Q: What does DFT-r2SCAN give for rhombohedral Mg3Ga2O6 (R3m) ((0001)-plane biaxial strain: -1.6%)?
A: The static k value is 10.0.

Task: estimate the DFT-r2SCAN result for Li2Ga2Se3Te (C2) (-1% biaxial strain in the (010) plane).
Answer: static k value 8.4

Q: What does DFT-r2SCAN give for triclinic SrWON2 (P1)?
A: The static k value is 48.3.

Q: What does DFT-r2SCAN give for monoclinic Sr2La2O2S3 (C2/m)?
A: The static k value is 12.3.

Task: estimate the DFT-PBEsol result for tetragonal RbCs2TeH (P4/mmm).
Answer: static k value 14.8

Q: What does DFT-PBEsol give for monoclinic CaMg2Al2N4 (Cm)?
A: The static k value is 16.2.

Q: What does r2SCAN+D3(BJ)-ATM give for monoclinic RbCuAg2Se2 (C2/m)?
A: The static k value is 6.9.

Task: estimate the r2SCAN+U and HSE06 result for monoclinic NaCrW2O8 (P2/c).
Answer: static k value 12.6

Task: estimate the DFT-r2SCAN result for tetragonal RbNaS (P4/nmm).
Answer: static k value 7.7

Task: estimate the r2SCAN+U and HSE06 result for SmCrO3 (Pnma).
Answer: static k value 16.3
In experiments on it, the static permittivity is 23.7 (polycrystal, impedance spectroscopy).

Q: What does DFT-r2SCAN give for tetragonal La2NTeF (I-4m2)?
A: The static k value is 33.4.

Task: estimate the DFT-r2SCAN result for orthorhombic K2BiMoO4(PO4) (Ibca).
Answer: static k value 14.5

Q: What does DFT-r2SCAN give for triclinic La5Y11O24 (P1)?
A: The static k value is 14.4.

Q: What does DFT-r2SCAN give for tetragonal SrCu2O4 (I41/a)?
A: The static k value is 11.3.

Q: What does r2SCAN and HSE06 give for LiCuVO4 (Imma)?
A: The static k value is 11.8.
In the lab, LiCuVO4 (Imma) shows a static permittivity of 7.4 (single crystal, along a, 2 K, linear background of quasi-static polarisation loops).

Task: estimate the DFT-PBEsol result for rhombohedral LiH3N3C3S3Cl (R3m).
Answer: static k value 17.4

Q: What does DFT-r2SCAN give for tetragonal Ba2In2O5 (I-42m)?
A: The static k value is 16.2.

Task: estimate the DFT-r2SCAN result for trigonal ordered Ba0.5Sr0.5ZnOTe (P3m1).
Answer: static k value 11.2

Q: What does DFT-r2SCAN give for orthorhombic RbY(TeO3)2 (Pnma)?
A: The static k value is 8.8.

Task: estimate the AM05 result for hexagonal MgMoN2 (P63/mmc).
Answer: static k value 15.3

Q: What does DFT-r2SCAN give for triclinic Zr3SnO8 (P1)?
A: The static k value is 19.4.

Q: What does DFT-r2SCAN give for CdTe (+1.5% [110] uniaxial strain) (remark: doubtful)?
A: The static k value is 10.8.
In experiments on unstrained CdTe (zincblende, F-43m), the static permittivity is 10.2 (300 K).

Q: What does DFT-PBEsol give for orthorhombic CdB2O4 (Cccm)?
A: The static k value is 11.2.

Task: estimate the r2SCAN+rVV10 and HSE06 result for triclinic RhS2O6F2 (P-1).
Answer: static k value 3.9